Calculated properties

## Ti₂CrIr₂PdAl₂ [P-4m2, No. 115]
r²SCAN results
local magnetic moment on Ti: -0.28 μB
local magnetic moment on Cr: 1.89 μB
local magnetic moment on Pd: -0.10 μB

## TiFeRhAl [F-43m], Rh vacancy, in the growth that favours it most
r2SCAN with HSE06 band edges results
formation energy with the Fermi level at midgap: 0.65 eV

## manganese carbodiimide (MnCN₂) [R-3m, No. 166]
HSE06 results
computed energy band gap: 3.33 eV
experimental value: band gap 3.4 eV (powder, 295 K, N K-edge X-ray emission and absorption)

## YAg₂Zn₄ [I4/mmm, No. 139]
r²SCAN results
modulus of rigidity (G): 24.0 GPa
Young's modulus (Y): 66.4 GPa
ν: 0.38
ρ: 7.86 g/cm3
incompressibility K: 94.0 GPa
A_U: 6.2

## RbCuPtS₃ [P-31m, No. 162]
HSE06 results
computed energy band gap: 1.55 eV

## WMoTe₂Se₂ [P-6m2, No. 187], at 300 K
r2SCAN+rVV10 results
lattice contribution to the thermal conductivity along a within one grain of size 100 nm: 16 W/m-K
lattice contribution to the thermal conductivity along b within one grain of size 100 nm: 16 W/m-K
intragrain lattice thermal conductivity along c for a grain size of 100 nm: 0.56 W/m-K

## bismuth tetroxide (BiO₂) [I4₁/amd, No. 141]
r²SCAN results
imaginary part of the dielectric constant due to interband transitions at 0.5 eV: 3.8
imaginary part of the dielectric constant due to interband transitions at 0.75 eV: 3.9
imaginary part of the dielectric constant due to interband transitions at 1 eV: 4.4
imaginary part of the dielectric constant due to interband transitions at 1.25 eV: 6.8
imaginary part of the dielectric constant due to interband transitions at 1.5 eV: 1.3
imaginary part of the dielectric constant due to interband transitions at 2 eV: 0.18

## Pt3Au4O8 [R-3m]
the learned potential PET-MAD, at its own relaxed structure and not DFT's results
MLIP-relaxed volume: 13.53 Å³ per atom
E_f (MLIP energies, MLIP-relaxed geometries): -0.335 eV/atom
energy relative to competing phases from a machine-learning potential at its own optimized geometries: 61 meV per atom

## C₁₀H₂₀N₂O₃ [P1, No. 1]
r2SCAN+rVV10 results
N 2p orbital occupancy per atom: 3.8
centre of gravity of the occupied N 2p states with respect to the top of the valence band: -4.73 eV

## Ag3PtCu2Al2 [Fmmm]
r²SCAN results
volume: 14.7 Å³ per atom

## C₂As₂Te₃ [Pnma, No. 62]
rVV10 results
ΔH_f: 0.93 eV/atom

## La2Pd2In [P4/mbm], (110) surface, ending in half a plane of Pd over La
r²SCAN results
work function φ: 3.22 eV

## MnCu₄Au [F-43m, No. 216]
r²SCAN results
magnetic moment per atom: 0.00 μB per atom

## SrWON₂ [P1, No. 1]
r2SCAN shifted to the HSE06 gap results
computed optical absorption onset relative to E_g: 0.21 eV
direct-transition absorption onset at α = 10 × 10⁴ cm⁻¹: 2.57 eV
direct-transition absorption coefficient α(589 nm): 5.1 per μm
theoretical maximum power conversion efficiency of a 0.5 μm thick solar cell from direct absorption: 27.7 %

## chrysene (C₁₈H₁₂), at 1 GPa
HSE06+D3 results
distance from carbon to the furthest atom in its first coordination sphere: 1.441 angstrom
relative volume change: -6.699 %

## C₆H₈Ga₂O₄ [P-1, No. 2]
rVV10 results
minimum optical phonon frequency ω_min at the Γ point (imaginary modes negative): 81.05 cm-1

## Nb₂Ru₆B [Fm-3m, No. 225]
phonons alone in r2SCAN, at 300 K results
mean free path of conduction electrons at room temperature with the r2SCAN meta-GGA: 8.0 nm

## Na2CuO2 [Immm]
r²SCAN results
formation energy relative to the convex hull: 25 meV per atom
cohesive energy: 3.57 eV/atom
ρ: 3.64 g/cm3

## Na₂Ca₄ZrNbSi₄O₁₇F [P2₁, No. 4]
r²SCAN results
electron DOS mass m_de: 20 m₀
300 K effective density of conduction-band states N_C: 2.2e+21 per cm³
energy separation to the next conduction band: 0.00 eV
effective mass of holes: 12 m₀
density-of-states mass m_d* for holes: 7.9 m₀
valence band effective density of states N_v at room temperature: 5.6e+20 per cm³

## Na₂Ag(CO₃)₂ [P2₁/c, No. 14]
r2SCAN shifted to the HSE06 gap results
computed optical absorption onset relative to E_g: 0.28 eV
direct-transition absorption coefficient α(589 nm): 0.098 per μm
theoretical maximum power conversion efficiency of a 0.5 μm thick solar cell from direct absorption: 11.2 %

## BaMn2Bi2 [I4/mmm], at 1.5 GPa
r²SCAN results
minimum optical phonon frequency ω_min at the Γ point (imaginary modes negative): 58.88 cm-1

## HfTiMo₂ [P4/mmm, No. 123]
PET-OMAD-S (machine-learned potential) results
ΔH_f: -0.01 eV/atom

## Ba3MgTa2O9 [P-3m1]
PBEsol results
lattice constant a: 5.751 angstrom
c-axis lattice parameter: 7.068 angstrom
experimental value: a = 5.774, c = 7.094 Å (diffraction)

## strontium manganese pyrophosphate (SrMnP₂O₇) [P2₁/c, No. 14], at 300 K
r2SCAN+U results
lattice thermal conductivity (κ_l) along [100]: 2.4 W/m-K
κ_L along b: 2.2 W/m-K
c-axis lattice thermal conductivity: 1.8 W/m-K